First-principles data

3R-InSe, -3% (0001) biaxial strain
functional: r2SCAN+D3(BJ)
cell volume per atom: 28.4 A^3/atom

rhombohedral LaAlO3
functional: r2SCAN+rVV10
cell volume per atom: 10.8 A^3/atom
expt.: volume 11.05 Å³/atom (diffraction)

TmPt3 (space group Pm-3m, #221)
functional: DFT-PBEsol
cell volume per atom: 16.4 A^3/atom
expt.: volume 16.48 Å³/atom (diffraction)

Cs2KRbCa4Sb4 (space group I4mm, #107), -0.5% uniaxial strain parallel to [100]
functional: vdW-DF-cx
cell volume per atom: 40.8 A^3/atom